Simulation summary

Crystal  Symmetry  System  Theory  Remark  ω_max(Γ) [cm^-1]  expt.
Au2Ge2BiSb  Pm  -0.5% uniaxial strain along [001]  PBEsol  without LO-TO splitting  160  -
K3PuO4(OH)2·2H2O  P21/c  -  r²SCAN  without LO-TO splitting  3573  -
SrGeSe2  C2/c  -  r²SCAN+rVV10  without LO-TO splitting  196  -
antifluorite lithia  -  -  r²SCAN  without LO-TO splitting  546  highest zone-centre phonon 520 cm⁻¹ (antifluorite, powder, Raman spectroscopy)
Cd6Zn2Se5Te3  P3m1  -  PET-OMat-S+D3(BJ) (machine-learned potential)  without LO-TO splitting  219  -
YRuZnSi2  I-4m2  -  PBEsol  without LO-TO splitting  417  -
VWCu2  Cmmm  -  SevenNet-0 (machine-learned potential)  without LO-TO splitting  249  -
PtAu2Zn  I-4m2  -  PBEsol  without LO-TO splitting  169  -
DyCo(CN)6·4H2O  Cmcm  -  r²SCAN+rVV10  without LO-TO splitting  3745  -
NiPt3Si4  P21/m  -  r²SCAN  without LO-TO splitting  440  -
Ba3MgSi2O8  P-3  -  r²SCAN  without LO-TO splitting  984  -
211 MAX phase Ta2AlC  -  +2.4% biaxial strain in the (10-10) plane  PBEsol  without LO-TO splitting  688  -
Mg3Zn3SnO8  C2/m  -  SevenNet-l3i5 (machine-learned potential)  without LO-TO splitting  556  -
SrPtMg2Si  I4mm  -  PET-OMAD-S (machine-learned potential)  without LO-TO splitting  325  -
RuCoNiAl3  P4mm  -  r²SCAN  without LO-TO splitting  407  -
Bi4As4O11S  P-1  -  r²SCAN+D4  without LO-TO splitting  749  -
RbBiO2  C2/c  -  r²SCAN  without LO-TO splitting  554  -
ZrTiNi2Ge2  R3m  -  PBEsol  without LO-TO splitting  292  -
SnSi3  P-4m2  at 1 GPa  GFN1-xTB (tight binding)  without LO-TO splitting  466  -
ScGaInBN4  Pm  -  PBEsol  without LO-TO splitting  1009  -
Be2Si2Bi3Sb  C2  -  r²SCAN  without LO-TO splitting  480  -
Cr4SnSe8  R-3m  -  r²SCAN  without LO-TO splitting  264  -
MoGeSi  I4mm  -  PBEsol  without LO-TO splitting  362  -
MnCrCl6  C2  -  r²SCAN+U+rVV10  has imaginary modes; without LO-TO splitting  373  -
C28H22O2S4  P21/c  -  r²SCAN+D3(BJ)  without LO-TO splitting  3241  -
AcZn2PN4  I-42m  -  r²SCAN  without LO-TO splitting  854  -
rubidium hexachloroplumbate(IV) (Rb2PbCl6)  Fm-3m  -  r²SCAN+rVV10  without LO-TO splitting  287  -
IrPb2  C2/m  -  MACE-MPA-0 (machine-learned potential)  without LO-TO splitting  118  -
ScAuLiAl  F-43m  -  HSE06  without LO-TO splitting  380  -
Sr2MgHg3  Cm  -  MACE-MPA-0 (machine-learned potential)  without LO-TO splitting  197  -
CoAl3  Cmcm  -  HSE06  without LO-TO splitting  434  -
ZrTiAs2  P-3m1  -  PBEsol  without LO-TO splitting  256  -